Formula, Space group, System, Functional, Remark, Highest optical phonon frequency at Γ [cm⁻¹], observed
MnPSe3, "C2/m, No. 12", -, r2SCAN+rVV10, without LO-TO splitting, 486, "MnPSe3 (rhombohedral layered, paramagnetic, R-3): highest zone-centre phonon = 506 cm⁻¹ (90 K, Raman spectroscopy)"
W5Mo4, "P-3m1, No. 164", shear strain of +1.5% between the [1-100] and [0001] directions, r²SCAN, without LO-TO splitting, 258, -